First-principles data

Compound	Symmetry	Case	Functional	Remark	Result	experiment
Tl2Pb3HfSe6	C2/m	-	r2SCAN+rVV10	-	5d-projected electron count per Hf site in the occupied bands 2.6; 4p-projected electron count per Se site in the occupied bands 4.6; Se 4p-band center vs. VBM (occupied states) -2.71 eV	-
La3Cu4Ga4	Immm	-	r²SCAN	-	volume-normalized absorption cross section of a small nanosphere in water (400–700 nm) 25 μm²/μm³; volume-normalized absorption cross section of a small nanosphere in water (700–1350 nm) 5.5 μm²/μm³	-
Fm-3m Ca(111) on I4/mmm Ba2HfS4(001), fit 2	-	-	r2SCAN+rVV10	-	closest atomic contact across the interface 2.82 Å; interfacial dipole 0.919 eV	-
F₄Pd	Cmce, orthorhombic	two-dimensional crystal, 2 layers thick	r2SCAN+D3(BJ)	-	cleavage energy E_cl 0.3 J/m2	-
amorphous Si₁₇.₁P₉.₅Ti₅.₁O₆₈.₃	-	-	r2SCAN+rVV10	a learned potential made the glass; this method failed its lab check; its conductivities tend to be low	600 K thermal conductivity by the Allen-Feldman (AF) method 0.966 W/(m K)	-
O₅V₂	Pnma, orthorhombic	S_O defect, Wyckoff position 4c at (0.29, 0.25, 0.88), chemical potentials set by the host's decomposition phases	r2SCAN+rVV10 with HSE06 band edges	further charges may be stable	E_form at the VBM (q = +4) -4.27 eV; E_form at the VBM (q = +1) 2.97 eV; E_form at the VBM (q = 0) 4.73 eV	-
Ba2Pd6SbAs	R-3m	-	r²SCAN	-	interband contribution to ε_2 at 0.5 eV 46; interband contribution to ε_2 at 0.75 eV 27; interband contribution to ε_2 at 1 eV 14; interband contribution to ε_2 at 1.25 eV 13; interband contribution to ε_2 at 1.5 eV 14; interband contribution to ε_2 at 2 eV 16	-
ilmenite-type MnNiO3	R-3	-2% biaxial strain in the (0001) plane	PBEsol	-	lowest q = 0 optical phonon frequency ν_opt (minus sign if imaginary) 200.6 cm^-1	-
LaOPPt	P4/nmm, tetragonal	-	r²SCAN	-	Re ε_r at 633 nm wavelength 4.4; Im(ε) at 633 nm 0.70	-
AuPtTi₆	Pm-3, cubic	Cu_Au defect, site fraction 1/4	optB88-vdW	doubtful: it includes the strain energy of another functional's geometry	ΔE_sub 1.2 eV	-
Ag2SrI4	C2/m	-	DD-r2SCANH	-	calculated bandgap 4.5 eV	-
Sc₅SiTe₄	I4/m, tetragonal	-	r²SCAN	-	total spin magnetic moment with spin-orbit coupling 0.87 μB per formula unit	-
Ca₂Ni₃	P-3m1, trigonal	-	SevenNet-l3i5 (machine-learned potential)	-	volume 23 Å^3/atom	-
HfCoNiGa	F-43m	-	PET-OMat-S (machine-learned potential)	-	longitudinal acoustic velocity (polycrystalline average) 4.424 km/s; transverse acoustic velocity v_T in polycrystalline form 1.945 km/s; Debye temperature from elastic constants 272.2 K	-
KO₁₀V₄	Cmcm, orthorhombic	-	PBE+U	-	volume 14 Å^3/atom	volume = 13.26 Å³/atom (diffraction)
CClLaN₂	P2₁/m, monoclinic	Laᵢ defect	r2SCAN with HSE06 band edges	-	number of unpaired electrons in the +3 charge state 0.00; number of unpaired electrons in the +2 charge state 1; number of unpaired electrons in the +1 charge state 0.00; number of unpaired electrons in the 0 charge state 1	-
Ga₂Sr₂Zn	C2/m, monoclinic	-	r²SCAN	-	volume-normalized absorption cross section of a small nanosphere in water (400–700 nm) 19 μm²/μm³; volume-normalized absorption cross section of a small nanosphere in water (700–1350 nm) 6.4 μm²/μm³	-
Rh₄Sc₃Si₄	Immm, orthorhombic	-	r²SCAN	-	Sc 3d partial density of states at the Fermi level per eV per Sc atom 0.46; Rh 4d partial density of states at the Fermi level per eV per Rh atom 0.44; Si 3p partial density of states at the Fermi level per eV per Si atom 0.30	-
MoO₄Zn	P2/c, monoclinic	-	B3PW91	-	calculated minimum direct band gap 4.039 eV; median optical transition energy E_med 7.708 eV	band gap = 3.22 eV (wolframite)
Al₂Co₂FeIr₂Ti	P-4m2, tetragonal	-	r²SCAN	-	average interband dielectric loss factor ε″ over the 800–2500 nm band 14	-
Au₂Ba₅O₈	I4/mmm, tetragonal	600 K	r²SCAN	-	lattice thermal conductivity (κ_l) along [100] 1.3 W/(m K); κ_L,b 1.3 W/(m K); κ_L along c 1.4 W/(m K)	-
As₄Ni₃PdTiZr₂	Pm, monoclinic	-	r²SCAN	-	K_0 142 GPa	-
Cu₄MnZn₃	R-3m, rhombohedral	-	r²SCAN	-	resistivity–mean free path product along the worst axis 12.1 ×10⁻¹⁶ Ω m²	-
Zr3RhN	Cmcm	-	r²SCAN	-	G 76.1 GPa; Young's modulus E 199 GPa; transverse contraction ratio 0.31; D_calc 7.70 g/cc; bulk modulus 171 GPa; universal elastic anisotropy index 0.27	-